Simulation summary

Crystal, Symmetry, Case, Method, Remark, ΔEf [eV atom⁻¹], experiment
rhombohedral Au4IrLa8Rh3, "R-3m, no. 166", -, r²SCAN, -, -0.8, -
monoclinic C2H8CdCl3N, "P21/c, no. 14", -, r2SCAN+rVV10, -, -0.6, -
orthorhombic CGe2ScY3, "Immm, no. 71", -, r²SCAN, -, -0.9, -
rhombohedral C2Hf4SeTe, "R3m, no. 160", 2 + 2 superlattice, r²SCAN, -, -1.1, -
tetragonal Al3CuRu2, "P4/mmm, no. 123", -, PBEsol, -, -0.6, -
Hf2Ta3WC6, P-3m1, -, HSE06, doubtful: it includes the strain energy of another functional's geometry, -0.7, -
Au2HgSiS3Te, Cm, -, r²SCAN, -, -0.2, -
Ce2Co3Ge5, Ibam, -, r²SCAN, -, -0.5, -
Pt2Al3, P-3m1, -, revPBE, -, -1.0, formation enthalpy = -475 kJ/mol (quoted from the de Boer and Pretorius compilations)
tetragonal Pd5SeSn, "P4/mmm, no. 123", -, r²SCAN, -, -0.4, -
Ti3In2C2, P-3m1, -, r²SCAN, -, -0.7, -
chalcopyrite AgAlS2, I-42d, -, MS0, -, -0.9, -
monoclinic Cl4TlY, "C2/c, no. 15", -, r2SCAN+rVV10, -, -2.2, -
orthorhombic Cu2F5Ni, "Cmcm, no. 63", -, r2SCAN+U, -, -1.8, -
orthorhombic F3Mn2O, "Pnma, no. 62", -, r2SCAN+U, -, -2.6, -
monoclinic Te3V, "P21/m, no. 11", -, r2SCAN+rVV10, -, -0.3, -